DFT results

1. Sr3Al3TaSi2O14 in P321, #150, n-type carriers: HSE06+SOC Seebeck coefficient (1e+18 cm⁻³ doping, 900 K) -786 uV/K, Seebeck coefficient (1e+19 cm⁻³ doping, 900 K) -588 uV/K, Seebeck coefficient (1e+20 cm⁻³ doping, 900 K) -389 uV/K, Seebeck coefficient (1e+21 cm⁻³ doping, 900 K) -184 uV/K
2. ZrTiO4 in P2/c: PBEsol volume 10.4 Å³/atom
3. PbCdO3 in Pnma, #62: HSE06 theoretical bandgap energy 0.80 eV
4. Ce2Pt9Al16 in Immm, #71: r2SCAN DOS at the Fermi level 0.35 per eV per atom
5. FeNi3 in P63/mmc: r2SCAN Fe-projected ⟨ω_ph⟩ 209 cm-1, Ni-projected ⟨ω_ph⟩ 212 cm-1
6. EuAuBi in P63/mmc: PBEsol net magnetic moment μ 2.32 μB per atom
7. TaVGeC in P-6m2, #187: r2SCAN imaginary part of the dielectric constant due to interband transitions at 0.5 eV 43, imaginary part of the dielectric constant due to interband transitions at 0.75 eV 51, imaginary part of the dielectric constant due to interband transitions at 1 eV 48, imaginary part of the dielectric constant due to interband transitions at 1.25 eV 45, imaginary part of the dielectric constant due to interband transitions at 1.5 eV 27, imaginary part of the dielectric constant due to interband transitions at 2 eV 17
8. HfGa12 in Im-3, #204: r2SCAN partial DOS of Hf 5d states at E_F per eV and Hf atom 1.20, partial DOS of Ga 4s states at E_F per eV and Ga atom 0.080, partial DOS of Ga 4p states at E_F per eV and Ga atom 0.35
9. BaPdAs in P-6m2: r2SCAN compression modulus 65 GPa
10. Pb3S2Te in P-3m1: TM (remark: doubtful: it includes the strain energy of another functional's geometry) formation energy -0.51 eV per atom
11. MoSe2(0001) (P63/mmc) with a MgAl2C2(0001) (P-3m1) overlayer: r2SCAN+rVV10 W_sep 0.710 J m-2, shortest interfacial contact distance 2.69 Å, dipole potential step across the interface -0.410 eV
12. Ba3Lu4O9 in R3, #146: r2SCAN volume 16.1 Å³/atom [experiment: volume 16.24 Å³/atom (diffraction)]
13. ScGaI4 in C2/m, #12: r2SCAN+rVV10 formation energy -1.02 eV per atom
14. PuIn2Sb in P4/mmm, #123: r2SCAN volume 25.6 Å³/atom
15. MgCdMnF6 in P-31c, #163: HSE06 theoretical bandgap energy 4.38 eV
16. Ti3CN2(110) surface in Cmcm, #63, 8.0 Å thick film: r2SCAN+rVV10 E_surf 2.54 J m-2
17. C10H20Cl3NbO2 in P-1, #2: r2SCAN+rVV10 E_above_hull 153 meV atom⁻¹, E_coh 4.27 eV per atom, theoretical density 1.78 g/cc
18. SrIrPdGe2 in P4/nmm, #129: r2SCAN lightness in the CIE L*a*b* color space 81, a* value 1, b* coordinate in CIELAB colour space 15, chroma (C*_ab) 15
19. BaCaCoN2 in C2/m: r2SCAN minimum Co–N interatomic distance 1.82 Å, minimum Ca–N interatomic distance 2.36 Å, minimum Ba–N interatomic distance 2.70 Å
20. MgSn4ZnO6, neutral Sn vacancy (site 1 of 4) in a sheet, 36-atom cell: HSE06 (remark: doubtful) valence band maximum below the vacuum level 5.55 eV
21. Ge2SiS4 in P21/c, #14, vacant Si site, at the chemical potential limit most favorable to the defect: r2SCAN+rVV10 with HSE06 band edges (remark: further charges may be stable) E_form (E_F at midgap) 1.51 eV
22. ZnAl2SnP4 in I-42m, #121: derived from HSE06, and from the study of doping limits (r2SCAN, against HSE06's band edges) width of the Fermi-level window between the doping limits 0.99 eV
23. K3Y3TcO8 in R-3m, #166: r2SCAN formation energy -2.76 eV per atom
24. Mg2CdZn4O7 in Cm, #8, neutral Cd self-interstitial, simulation box of 28 atoms: PBEsol theoretical width of the largest electronic gap close to E_F 1.308 eV, theoretical electronic gap between occupied and empty levels 1.308 eV
25. FeTi4Te8 in C2/m, #12: r2SCAN+rVV10 (remark: metallic, and in good metals electrons carry most of the heat) Pugh's ductility index (B/G) 1.52, speed of longitudinal sound waves 3.66 km/s, shear-wave speed c_s 2.17 km/s, average sound velocity 2.40 km/s, T_Debye 244 K, lower limit of lattice thermal conductivity 0.52 W/m-K
26. AgCu2PS4 in Pmn21, #31: r2SCAN 11 component of the elastic stiffness tensor in Voigt notation 113 GPa, 12 component of the elastic stiffness tensor in Voigt notation 61.8 GPa, 13 component of the elastic stiffness tensor in Voigt notation 55.7 GPa, 22 component of the elastic stiffness tensor in Voigt notation 111 GPa, 23 component of the elastic stiffness tensor in Voigt notation 48.6 GPa, 33 component of the elastic stiffness tensor in Voigt notation 145 GPa
27. ZnSe/Hg0.0625Zn0.9375S0.6875Te0.3125 heterojunction, pseudomorphic on GaAs(001): HSE06+SOC conduction band offset (Hg0.0625Zn0.9375S0.6875Te0.3125 relative to ZnSe) -0.028 eV, valence band offset (ZnSe relative to Hg0.0625Zn0.9375S0.6875Te0.3125) -0.371 eV, theoretical bandgap of ZnSe 2.318 eV, theoretical bandgap of Hg0.0625Zn0.9375S0.6875Te0.3125 1.919 eV
28. ordered HgSe0.75Te0.25 in R3m, #160: LDA volume 29.5 Å³/atom
29. NdHoH2Cl4 in P-6m2, #187: r2SCAN+rVV10 (remark: 4f levels left out) E_above_hull 14 meV atom⁻¹, theoretical density 4.65 g/cc
30. Ba8As3PBr4 in R-3m, #166: HSE06 theoretical band gap with SOC 1.74 eV
31. LaFeHf2N4 in Cmcm, #63: r2SCAN formation energy -1.50 eV per atom
32. CaMgZn2Al in I-4m2, #119: r2SCAN position of the reflectivity dip 390 nm, reflectance at the dip minimum 53 %